Simulation summary

* antiferrodistortive SrTiO3, substitutional palladium impurity at the titanium site, 1 out of 8: HISS calculated widest gap in the density of states around EF 3.287 eV, calculated occupied-unoccupied gap 3.287 eV [experimental value: SrTiO3 (perovskite, I4/mcm): band gap 3.25 eV (single crystal, 8 K, time-gated photoluminescence)]
* TlCuZrSe3 (Cmcm): PBE0-1/3 calculated widest gap in the density of states around EF 2.237 eV, calculated occupied-unoccupied gap 2.237 eV
* SrH4O2I2 (C2/m), neutral hydrogen-site vacancy, 27 atoms per supercell: PBEsol0 (remark: doubtful) calculated widest gap in the density of states around EF 2.998 eV
* LaPSe (Pnma), neutral lanthanum-site vacancy, 24 atoms per supercell: HSE calculated widest gap in the density of states around EF 0.305 eV, calculated occupied-unoccupied gap 0.000 eV
* Pb3O4 (Pbam), Pt substituting for Pb (site 2 of 2), 1 in 12: HSE calculated widest gap in the density of states around EF 1.803 eV, calculated occupied-unoccupied gap 1.803 eV [experimental value: undoped Pb3O4 (red lead, P42/mbc): band gap 2.25 eV]
* Li2O (P42/mnm), substitutional sulfur impurity at the oxygen site, 1 out of 8: HSE calculated widest gap in the density of states around EF 4.265 eV, calculated occupied-unoccupied gap 4.265 eV [experimental value: undoped Li2O (Fm-3m): band gap 8.0 eV]
* ordered W0.5Mo0.5Se2 (R3m), neutral selenium-site vacancy (site 3 of 4), 24 atoms per supercell: HSEsol+SOC calculated widest gap in the density of states around EF 0.530 eV, calculated occupied-unoccupied gap 0.530 eV [experimental value: W0.5Mo0.5Se2 (monolayer, P63/mmc): optical gap 1.57 eV (monolayer, 300 K, photoluminescence)]
* K4ZnSb2 (R-3m), Ga substituting for Zn, 1 in 4: r2SCAN0 (remark: doubtful: differences from other cells or methods may come from unequal k-meshes, smearings or other settings) calculated widest gap in the density of states around EF 1.276 eV